Calculated properties

formula  space group  case  method  remark  result  measured
K$_3$P$_{11}$  Pbcn  -  DFT-HSE06  -  calculated E$_{gap}$ 2.6 eV  -
β-indium monoselenide  P6$_3$/mmc  -  the study of doping limits (r2SCAN+rVV10, against HSE06's band edges)  -  p-type Fermi-level pinning energy above the valence-band maximum -0.32 eV; E$_{CBM}$ − E$_{pin}$ for n-type doping -0.81 eV  -
ordered Cd$_{0.5}$Mg$_{0.5}$Se  P4/mmm  -  TM  -  mean atomic volume 22 Å^3/atom  -
ZrTiNb$_3$  Cmcm  -  DFT-r2SCAN  -  Ti quadrupolar coupling constant C$_Q$ (absolute value) 1.22 MHz; highest Ti NQR frequency 0.253 MHz  -
SnGe2F8  C2/m  -  r2SCAN+rVV10  -  calculated minimum direct energy gap 3.94 eV; calculated electronic band gap E$_g$ with SOC included 3.84 eV  -
In$_4$Si  P2$_1$/m  -  DFT-r2SCAN  -  mass density 6.25 g/cm3; cohesive energy 2.84 eV/atom; D(E$_F$) 0.32 per eV per atom  -
Fr$_2$SeO$_3$  P-3m1  -  r2SCAN+rVV10  -  E$_{hull}$ 0.0 meV atom⁻¹; mass density 6.17 g/cm3; heat of formation with spin-orbit effects included -1.581 eV/atom  -
tetragonal Ti3Cu3NbTa  P4mm  -  PET-OMAD-S (machine-learned potential)  -  lowest q = 0 optical phonon frequency ν$_{opt}$ (minus sign if imaginary) 101.1 cm-1  -
C6F8O4  P-1  at 3 GPa  HSE06+D3  -  calculated minimum direct band gap 4.616 eV  -
Ba$_2$Sn$_2$As$_2$P  C2/m  -  r2SCAN+rVV10  -  mean atoms-in-molecules (AIM) charge on Ba 1.34 e; mean atoms-in-molecules (AIM) charge on Sn 0.50 e; mean atoms-in-molecules (AIM) charge on As -1.16 e; mean atoms-in-molecules (AIM) charge on P -1.36 e  -
La2ScPt3Si4  P-4m2  -  DFT-r2SCAN  -  DOS at E$_F$ 0.40 per eV per atom  -
Ba$_2$WO$_3$F$_4$  Cc  F self-interstitial (F$_\text{i}$), in the growth limit that most favours this defect  r2SCAN with HSE06 band edges  -  formation energy (charge 0, Fermi level at VBM) 2.69 eV; formation energy (charge -1, Fermi level at VBM) 4.47 eV  -
T1-pentamolybdenum trisilicide  -  -  DFT-r2SCAN  -  G 131 GPa; E 336 GPa; Poisson's ratio (μ) 0.28; mass density 8.24 g/cm3; K 256 GPa; elastic anisotropy index Aᵁ 0.07  shear modulus = 126 GPa (single crystal, average of single-crystal elastic constants), Young's modulus = 323 GPa (single crystal, average of single-crystal elastic constants), Poisson's ratio = 0.278 (single crystal, average of single-crystal elastic constants), density = 8.1 g/cm³ (tetragonal), bulk modulus = 242 GPa (single crystal, average of single-crystal elastic constants)
Sr$_2$AlGeP  P2$_1$/m  temperature: 600 K  r2SCAN+rVV10  -  phonon thermal conductivity in the a direction inside one 100 nm grain 0.71 W/m-K; lattice contribution to the thermal conductivity along b within one grain of size 100 nm 1.8 W/m-K; κ$_L$ along c in a single 100 nm grain 0.64 W/m-K  -
SrNiCu$_2$  R-3m  -  DFT-r2SCAN  -  formation enthalpy 0.0 eV/atom  -
Zn$_2$WO$_4$  C2/c  Dy replacing Zn (Dy$_\text{Zn}$)  r2SCAN with HSE06 band edges  further charges may be stable  zero-phonon transition energy for hole capture by the q = -3 defect 1.24 eV; reorganization energy for hole capture by the q = -3 defect 0.68 eV; avg. phonon energy (h⁺ capture at q = -3) 19 meV; Huang–Rhys factor (lower bound) for hole capture in the -3 charge state 36.3; crossing-point barrier for nonradiative multiphonon hole capture by the center in charge state -3 0.12 eV; emission maximum assuming radiative hole capture by a center of charge -3 0.56 eV  -
Ta$_3$O$_6$N  Cm  -  DFT-r2SCAN  -  Pugh's ductility index (B/G) 2.58; v$_l$ 6.42 km/s; transverse sound velocity 3.24 km/s; Debye-averaged speed of sound 3.63 km/s; Debye temperature 452 K; κ$_L$,min 1.3 W/m-K  -
IGZO  P2/m  Li–vacancy defect pair (Li$_\text{Zn}$–V$_\text{In}$), modeled as an ordered alloy  DFT-HSE06  Li_Zn–v_In(-4) may not be converged; Li_Zn–v_In can rearrange into a lower defect  net magnetic moment of the defect with charge -4 0 Bohr magnetons  -
Ca8Zn3CoSi8O28  P-4  -  r2SCAN+U  -  magnetic polarization J 0.057 T  -
LaAu$_2$Ge$_2$  P4/nmm  -  DFT-r2SCAN  -  La-site V$_{zz}$ 2.46 ×10²¹ V/m²; η of the EFG at La 0.05; La quadrupolar coupling constant C$_Q$ (absolute value) 12.3 MHz; highest La NQR frequency 2.63 MHz  -
Ba$_8$Bi$_4$O$_{17}$  Cm  -  r2SCAN+rVV10  -  formation enthalpy -2.3 eV/atom  -
Ca$_4$Cu$_3$AuGa$_2$  Cm  +2% biaxial strain parallel to (001)  DFT-r2SCAN  -  lowest q = 0 optical phonon frequency ν$_{opt}$ (minus sign if imaginary) 57.97 cm-1  -
Cu2RhBr6  C2/m  -  r2SCAN+U+rVV10  -  calculated E$_{gap}$ 0.0 eV  -
Nb$_7$Pt  P4/mmm  -  DFT-r2SCAN  without LO-TO splitting  highest Γ-point phonon frequency 246 cm-1  -